DFT results

Q: What does r2SCAN+rVV10 give for tetragonal Al₂AgNaSe₄ (I-4, tetragonal)?
A: The calculated density is 4.14 g cm⁻³, the decomposition energy ΔEd (compound minus competing phases) is 16 meV per atom and the crystal binding energy relative to isolated atoms is 3.77 eV atom⁻¹.

Q: What does r2SCAN give for Li3CaMg2Ge3 (P-4m2)?
A: The magnetic moment per atom is 0.00 Bohr magnetons per atom.

Task: estimate the r2SCAN result for orthorhombic TiFeLiO₄ (Imma, orthorhombic).
Answer: calculated density 3.95 g cm⁻³, decomposition energy ΔEd (compound minus competing phases) 49 meV per atom and crystal binding energy relative to isolated atoms 5.68 eV atom⁻¹

Q: What does PBE give for a (110)-oriented surface of tetragonal LiInO (P4/mmm, tetragonal) (4.1 Å thick film)?
A: The density of states within about 0.2 eV of the Fermi energy is 0.223 states/eV per atom.

Task: estimate the PET-OMAD-S (machine-learned potential) result for tetragonal ordered Cd₀.₅Zn₀.₅Te (P-4m2, tetragonal).
Answer: volume 31.0 Å3/atom

Task: estimate the r2SCAN with spin-orbit coupling result for SrCaSn (Pnma) (temperature: 600, doping: 18).
Answer: mc* (electrons, n = 10¹⁸ cm⁻³, T = 600 K) 0.31 m_e, maximum n-type power factor at 600 K (τ = 10 fs) 24.5 μW/(cm K²), best-axis power factor S²σ at optimal electron doping at 600 K for a relaxation time of 10 fs 31.2 μW/(cm K²), inertial effective mass at 600 K for hole doping of 10¹⁸ cm⁻³ 0.83 m_e, p-type PF_max (600 K, τ = 10 fs) 11.3 μW/(cm K²) and doping-optimized p-type power factor along the most favorable axis at 600 K for a 10 fs scattering time 26.4 μW/(cm K²)

Task: estimate the r2SCAN result for hexagonal BeNaP (P6₃/mmc, hexagonal).
Answer: calculated density 2.04 g cm⁻³ and crystal binding energy relative to isolated atoms 3.34 eV atom⁻¹

Q: What does PBEsol give for NiAs-type CuSn (P6₃/mmc, hexagonal)?
A: The calculated band gap Eg is 0.00 eV.

Q: What does r2SCAN+rVV10 give for Mg5(OH)10·18H2O (P1)?
A: The calculated density is 1.92 g cm⁻³, the decomposition energy ΔEd (compound minus competing phases) is 26 meV per atom and the crystal binding energy relative to isolated atoms is 3.79 eV atom⁻¹.

Task: estimate the LDA result for a 2D sheet of monoclinic SbGaSe₂Te (Cm, monoclinic) (1-layer slab) (remark: doubtful: it includes the strain energy of another functional's geometry).
Answer: formation enthalpy -0.25 eV atom⁻¹

Task: estimate the GFN1-xTB (tight binding) result for rhombohedral ordered In₀.₅Ga₀.₅N (R-3m, rhombohedral) ([0001] axis strained uniaxially by +1%).
Answer: total energy per atom referenced to zero strain 0.462 meV per atom and σ (uniaxial, tension positive) 1.197 GPa

Q: What does HSE06 give for hexagonal BaCl₂ (barium chloride) (P-62m, hexagonal)?
A: The calculated Eg (direct) is 5.85 eV.

Task: estimate the r2SCAN+rVV10 result for monoclinic LiSbS₂ (P2₁/m, monoclinic).
Answer: calculated density 3.88 g cm⁻³ and crystal binding energy relative to isolated atoms 3.42 eV atom⁻¹

Q: What does PBEsol give for trigonal Na₅Rb (P-3m1, trigonal)?
A: The calculated density is 1.257 g cm⁻³, the average nearest-neighbor distance ⟨dNN⟩ is 3.655 Å, the lattice constant a is 6.067 Å, the c-axis lattice parameter is 8.303 Å, the average distance from Rb to its 8 nearest neighbors is 4.046 Å and the average distance from Na to its 8 nearest neighbors is 3.797 Å.

Task: estimate the r2SCAN result for cubic AlSr₂AsO₆ (Fm-3m, cubic).
Answer: calculated density 5.77 g cm⁻³, decomposition energy ΔEd (compound minus competing phases) 119 meV per atom and crystal binding energy relative to isolated atoms 5.39 eV atom⁻¹

Task: estimate the PBEsol result for tetragonal TaTiC₂ (I4₁/amd, tetragonal).
Answer: density of states within about 0.2 eV of the Fermi energy 0.284 states/eV per atom

Task: estimate the SevenNet-0 (machine-learned potential) result for trigonal BiCd₂Br (P3m1, trigonal).
Answer: lowest zone-centre optic mode frequency (negative when imaginary) 33.23 1/cm

Q: What does r2SCAN give for orthorhombic CrCsO₂ (Pnma, orthorhombic)?
A: The magnetic moment per atom is 0.75 Bohr magnetons per atom.

Q: What does LDA give for a 2D sheet of CdCl2-type cadmium(II) bromide (R-3m, rhombohedral) (1-layer slab)?
A: The cleavage energy is 0.12 J/m2.

Q: What does r2SCAN give for orthorhombic SnV₃ (Cmcm, orthorhombic)?
A: The calculated density is 7.20 g cm⁻³, the decomposition energy ΔEd (compound minus competing phases) is 52 meV per atom, the crystal binding energy relative to isolated atoms is 4.41 eV atom⁻¹ and the density of states at the Fermi level is 0.76 per eV per atom.

Task: estimate the PBE result for orthorhombic AlPd₈Rh (Cmmm, orthorhombic).
Answer: volume 15.0 Å3/atom

Q: What does PET-OMAD, Reuss's bound at 300 K (on a structure that the potential relaxed and DFT didn't) give for hexagonal CuRbTe (P6₃/mmc, hexagonal)?
A: The Reuss bulk modulus at 300 K from a machine-learning interatomic potential is 26 GPa.

Task: estimate the PBEsol result for zircon-type yttrium orthovanadate.
Answer: elastic tensor component C33 316.1 GPa, elastic tensor component C44 45.87 GPa, Poisson's ratio (Voigt–Reuss–Hill average) 0.337, longitudinal acoustic velocity (polycrystalline average) 6.926 km/s, vt (polycrystal) 3.438 km/s and Debye temperature ΘD from the average sound velocity 486.6 K
Experiment gives it a C33 of 313.7 GPa (zircon, 300 K, ultrasonic) and a C44 of 48.2 GPa (zircon, 300 K, ultrasonic). Experiment gives YVO4 (I41/amd) a Poisson's ratio of 0.33 (single crystal, Nd-doped).

Q: What does PBE give for CaMg2N2 (P-3m1)?
A: The calculated smallest valence-to-conduction band gap at the same k-point is 2.031 eV.
As measured, it has a band gap of 3.25 eV (powder, optical reflectance).